Formula & Symmetry & System & Theory & Remark & Result & lab value \\
\hline
triclinic IrAg$_2$Sn$_8$ & P$\bar{1}$, triclinic & - & r²SCAN & - & occupation n_5p per Sn atom 2.5; band center ε_5p − E$_F$ of occupied Sn states -3.31 eV & - \\
Ni2Cu & P-3m1 & -1.5% biaxial strain in the (0001) plane & PBEsol+SOC & - & density of states N(E) averaged over approximately E$_F$ ± 0.2 eV 1.301 states/eV per atom; maximum spin magnetic moment on a single atom 0.441 Bohr magnetons; largest single-atom μ$_{orb}$ (magnitude) 0.036 Bohr magnetons & - \\
monoclinic Ca$_5$CdSe$_6$ & C2/m, monoclinic & - & HSE06 & - & calculated band-gap energy 2.98 eV & - \\
Ruddlesden-Popper Ba$_2$RuO$_4$ & - & - & r²SCAN & - & net magnetization 0.29 μ_B/atom & - \\
MgWO4 & P2/c & at 600 K & r²SCAN & - & wavenumber below which modes carry 50% of the heat in a polycrystal with 100 nm grains 77 cm^-1; wavenumber below which modes carry 90% of the heat in a polycrystal with 100 nm grains 429 cm^-1 & - \\
hexagonal DyCo(CN)$_6$ (dysprosium hexacyanocobaltate(III)) & P6$_3$/mmc, hexagonal & (11$\bar{2}$0)-oriented surface, outermost layer 2 C, subsurface 2 N and DyCoC$_2$N$_2$, from the bulk band edges & r²SCAN & 4f levels left out & E$_{vac}$ − E$_{CBM}$ 1.92 eV & - \\
tetragonal scheelite bismuth vanadium tetraoxide & - & - & MACE-MPA-0 (machine-learned potential) & - & atomic volume 13.1 Å³/atom & BiVO4 (Pbcn): volume = 13.46 Å³/atom (diffraction) \\
(01$\bar{1}$2)-oriented rhombohedral Ba$_2$CaC$_6$O$_6$N$_6$ surface & R$\bar{3}$, rhombohedral & outermost layer O (out of BaO), subsurface Ba (out of BaO) and C, from the bulk band edges & HSE06 & - & E$_{vac}$ − E$_{CBM}$ 1.14 eV & - \\
HfZrO4 & P21 & interstitial Zr & r2SCAN with HSE06 band edges & further charges may be stable & no. of unpaired e⁻ (charge +4) 0.00; no. of unpaired e⁻ (charge +3) 1; no. of unpaired e⁻ (charge +2) 0.00; no. of unpaired e⁻ (charge +1) 1; no. of unpaired e⁻ (charge 0) 0.00 & - \\
orthorhombic Nb$_3$FeB$_7$ & Cmcm, orthorhombic & - & r²SCAN & - & plasma energy 3.46 eV; rms Fermi velocity ⟨v_F²⟩^(1/2) 4.15 ×10⁵ m/s; bulk resistivity × electron mean free path 18.9 ×10⁻¹⁶ Ω m²; lowest plasma frequency ω$_p$ 3.09 eV; maximum plasma energy ħω_p 3.95 eV; ρ × λ (best axis) 15.6 ×10⁻¹⁶ Ω m² & - \\
FeNi15Cu4 & P4/n & - & r²SCAN & the magnetic order is undecided & net magnetization 0.68 μ_B/atom & - \\
Ti8N5 & P-4m2 & - & RPBE & −3.06 eV on another face & ΔE_O (RPBE) -2.80 eV & - \\
SrMgPt2Sn & I-4m2 & - & r²SCAN & - & unscreened Drude plasma energy 5.13 eV; lowest unscreened intraband plasma energy over electric-field directions 4.66 eV; lowest plasmon frequency 12.29 eV; plasmonic FOM (−Re ε/Im ε) at 633 nm 0.82; absorptance averaged over the solar spectrum in the opaque limit 38 %; T$_{lum}$ (film thickness 10 nm) 46 % & - \\
tetragonal CaScBi & I4/mmm, tetragonal & - & r2SCAN+rVV10 & metallic, and in good metals electrons carry most of the heat & bulk-to-shear modulus ratio 1.55; speed of sound (longitudinal) 4.01 km s⁻¹; S-wave velocity V$_S$ 2.36 km s⁻¹; average elastic wave velocity v$_m$ 2.62 km s⁻¹; Debye temp. 255 K; κ$_L$,min 0.52 W m⁻¹ K⁻¹ & - \\
Sc2MgZr & P4mm & - & r²SCAN & - & magnon energy bandwidth 579 meV & - \\
monoclinic ordered Sn$_{0.5}$Si$_{2.5}$N$_4$ & Pm, monoclinic & - & r²SCAN & - & atomic volume 11.3 Å³/atom & - \\